DFT results

TaNbAsP (space group Pmm2) ((001)-plane biaxial strain: -3%, cell clamped out of plane) was studied in SevenNet-l3i5 (machine-learned potential) (remark: without LO-TO splitting), where its highest phonon wavenumber at q = 0 (without LO–TO splitting) equals 369 cm⁻¹.

Within r²SCAN+rVV10, Sr2ZnAs2 (space group Cmc21) (remark: without LO-TO splitting) is found to have a highest phonon wavenumber at q = 0 (without LO–TO splitting) of 195 cm⁻¹.

Rh3Ag2Sb (space group P-3m1) (+1.2% biaxial strain in the (0001) plane) was studied in DFT (r2SCAN) (remark: without LO-TO splitting), where its highest phonon wavenumber at q = 0 (without LO–TO splitting) equals 214 cm⁻¹.

Ge5SiN8 (space group R-3m) was studied in DFT (r2SCAN) (remark: without LO-TO splitting), where its highest phonon wavenumber at q = 0 (without LO–TO splitting) equals 877 cm⁻¹.

Within DFT (r2SCAN), Sn2Si3Ge5 (space group R3m) (+1.5% shear strain between [0001] and [1-100]) (remark: without LO-TO splitting) is found to have a highest phonon wavenumber at q = 0 (without LO–TO splitting) of 393 cm⁻¹.

Within r²SCAN+D3(BJ), SnPtS2Te2 (space group P3m1) (remark: without LO-TO splitting) is found to have a highest phonon wavenumber at q = 0 (without LO–TO splitting) of 307 cm⁻¹.

Within AM05, rock-salt ZrN (space group Fm-3m) ((111) in-plane biaxial strain of -0.8%) (remark: without LO-TO splitting) is found to have a highest phonon wavenumber at q = 0 (without LO–TO splitting) of 509 cm⁻¹.

chalcopyrite CuGaS2 (space group I-42d) (-1.5% biaxial strain in the (001) plane) was studied in DFT (PBEsol) (remark: without LO-TO splitting), where its highest phonon wavenumber at q = 0 (without LO–TO splitting) equals 364 cm⁻¹. Experiment gives unstrained CuGaS2 (chalcopyrite, I-42d) a highest zone-centre phonon of 372 cm⁻¹ (Raman spectroscopy).